Task: estimate the WC result for tetragonal GaAl2P3 [I-4m2, No. 119] (remark: doubtful).
Answer: CBM effective mass 0.33 mₑ

Q: What does r²SCAN+rVV10 give for trigonal RuPo2 [P31m, No. 157]?
A: The magnetization M is 0.00 μB/atom.

Q: What does DFT (r2SCAN) give for trigonal Ac3Bi2As [P-3m1, No. 164]?
A: The magnetization M is 0.00 μB/atom.

Q: What does DFT-PBE give for tetragonal EuRh2Si2 [I4/mmm, No. 139]?
A: The average volume per atom is 17.2 Å3/atom.

Q: What does vdW-DF3-opt2 give for orthorhombic TlOCl (thallium oxychloride) [Pmmn, No. 59]?
A: The magnetization M is 0.00 μB/atom.

Task: estimate the EAM (force field) result for Mo3Ni [Pm-3m].
Answer: softest optical mode frequency at q = 0 (negative if unstable) 127.1 1/cm

Task: estimate the SevenNet-l3i5 (machine-learned potential) result for orthorhombic IrMoO5 [Amm2, No. 38] (+3% biaxial strain parallel to (001)).
Answer: strain energy per atom 33.66 meV atom⁻¹ and average in-plane normal stress (+ tensile, − compressive) 12.50 GPa

Q: What does DFT (r2SCAN) give for Ti2InN MAX phase?
A: The formation energy from the elements is -1.21 eV per atom.

Task: estimate the r²SCAN+rVV10 result for TlCl [Pm-3m].
Answer: mass density 7.29 g cm⁻³ and cohesive energy 3.05 eV per atom
Measurements on it find a density of 7.004 g/cm³ (cubic) and a cohesive energy of 117.5 kcal/mol (298 K).

Task: estimate the DFT (r2SCAN) result for hexagonal LaNi3Be2 [P6/mmm, No. 191].
Answer: mass density 7.12 g cm⁻³, cohesive energy 4.59 eV per atom and density of states at the Fermi energy 0.40 per eV per atom

Task: estimate the DFT (r2SCAN) result for alpha-quartz silica [P3221, No. 154].
Answer: mass density 2.64 g cm⁻³
When it is measured, the density is 2.65 g/cm³ (β-quartz (low-temperature form, trigonal), 293 K).

Q: What does r²SCAN+rVV10 give for orthorhombic silicon disulfide [Ibam, No. 72]?
A: The largest principal effective mass of holes is 7.91 mₑ, the vertical energy spacing from the valence band edge to the next band below is 0.98 eV, the closest approach in energy of the next band to the lowest conduction band in the vicinity of the CBM is 0.97 eV and the closest approach in energy of the top valence band to the next lower band around the VBM is 0.81 eV.

Q: What does r²SCAN, harmonic give for monoclinic LiAuF4 (lithium tetrafluoroaurate) [C2/c, No. 15] (element: Au)?
A: The 1D u_rms(Au) at 298 K (r2SCAN) is 0.106 Å.

Q: What does DFT-PBEsol give for AlB2-type yttrium diboride [P6/mmm, No. 191]?
A: The electron-phonon resistivity at 300 K is 12.9 uOhm cm.
When it is measured, the resistivity is 39 μΩ cm (298 K).

Q: What does r²SCAN+rVV10 give for tetragonal Lu2NI2F [P-4m2, No. 115]?
A: The formation energy from the elements is -2.27 eV per atom.

Q: What does an independent-particle absorption spectrum (r²SCAN, shifted to HSE06's gap) give for triclinic BaCdAu2(CN)6 [P1, No. 1] (gap: HSE06, wavelength: 589, thickness: 500)?
A: The calculated offset of the absorption edge above Eg is 1.16 eV, the spread in the absorption edge across light polarizations is 1.50 eV, the absorption coefficient at 589 nm is 0.00 per μm, the photovoltaic efficiency limit for an absorber thickness of 500 nm is 1.2 %, the RI at 589 nm is 1.89 and the birefringence (λ = 589 nm) is 0.235.

Q: What does DFT-PBE give for trigonal Pt2Al3 [P-3m1, No. 164] (+1.5% biaxial strain parallel to (0001))?
A: The electronic density of states near the Fermi level (within about 0.2 eV) is 0.180 states/eV per atom.

Q: What does DFT (LDA) give for hexagonal ScNiP [P63/mmc, No. 194]?
A: The formation energy from the elements is -1.28 eV per atom.

Task: estimate the DFT-PBEsol result for tetragonal Ru2GeTa [P4/mmm, No. 123] (remark: doubtful).
Answer: electronic density of states near the Fermi level (within about 0.2 eV) 0.981 states/eV per atom, mean carrier speed at the Fermi energy 2.568 10⁵ m/s, direction-averaged Drude plasma frequency 4.274 eV, unscreened plasma energy in the basal plane 4.954 eV, intraband plasma frequency ωp (E ∥ c) 2.390 eV and bulk resistivity × MFP, c direction 27.68 10⁻¹⁶ Ω m²

Q: What does DFT (r2SCAN) give for hexagonal ThPtGa [P-62m, No. 189]?
A: The magnetization M is 0.00 μB/atom.

Q: What does DD-r²SCANH give for orthorhombic BeCO3 (beryllium carbonate) [Ama2, No. 40]?
A: The DD-r²SCANH direct–fundamental gap difference Eg,dir − Eg is 0.32 eV.

Q: What does GFN1-xTB (tight binding) give for rock-salt lead selenide (+1.5% biaxial strain parallel to (001))?
A: The average volume per atom is 26.8 Å3/atom.
In the lab, unstrained PbSe (Fm-3m) shows a volume of 28.71 Å³/atom (diffraction).

Q: What does r²SCAN+U give for trigonal Co4Al2O9 [P-3c1, No. 165]?
A: The magnetization M is 0.00 μB/atom.

Q: What does DFT (r2SCAN) give for rhombohedral SrMg6Si4 [R-3c, No. 167]?
A: The average volume per atom is 21.5 Å3/atom.